Simulation summary

Within RPBE, B2 iron monoaluminide is found to have a bulk modulus of 133 GPa. When it is measured, the bulk modulus is 152 GPa (B2).
hexagonal K2SeS [P6_3mc] was studied in optPBE-vdW, where its bulk modulus equals 17 GPa.
Within r2SCAN, orthorhombic Ca3AgGa [Cmcm] is found to have a bulk modulus of 32 GPa.
WC-type NbN [P-6m2] was studied in r2SCAN, where its bulk modulus equals 332 GPa. When NbN (hexagonal epsilon-NbN, P63/mmc) is measured, the bulk modulus is 373.3 GPa (ceramic, 300 K, ultrasonic interferometry).
tetragonal Zr2MnZn [P4/mmm] was studied in r2SCAN, where its bulk modulus equals 93 GPa.
Within PBEsol, monoclinic Ga2TaNbO8 [P2] is found to have a bulk modulus of 208 GPa.
rhombohedral Ti4Sn(PO4)6 [R-3] was studied in r2SCAN, where its bulk modulus equals 70 GPa.
tetragonal YCoC [P4_2/mmc] was studied in PBEsol, where its bulk modulus equals 151 GPa.
orthorhombic Sr2AlHF6 [Pnma] was studied in r2SCAN+rVV10, where its bulk modulus equals 64 GPa.
tetragonal Y3VPt12 [P4/mmm] was studied in r2SCAN, where its bulk modulus equals 198 GPa.
Within PBEsol, In2SeS [P4/nmm] (2 + 2 superlattice) is found to have a bulk modulus of 62 GPa.
tetragonal Ba4SiAs4 [P4_2/nmc] was studied in r2SCAN+rVV10, where its bulk modulus equals 41 GPa.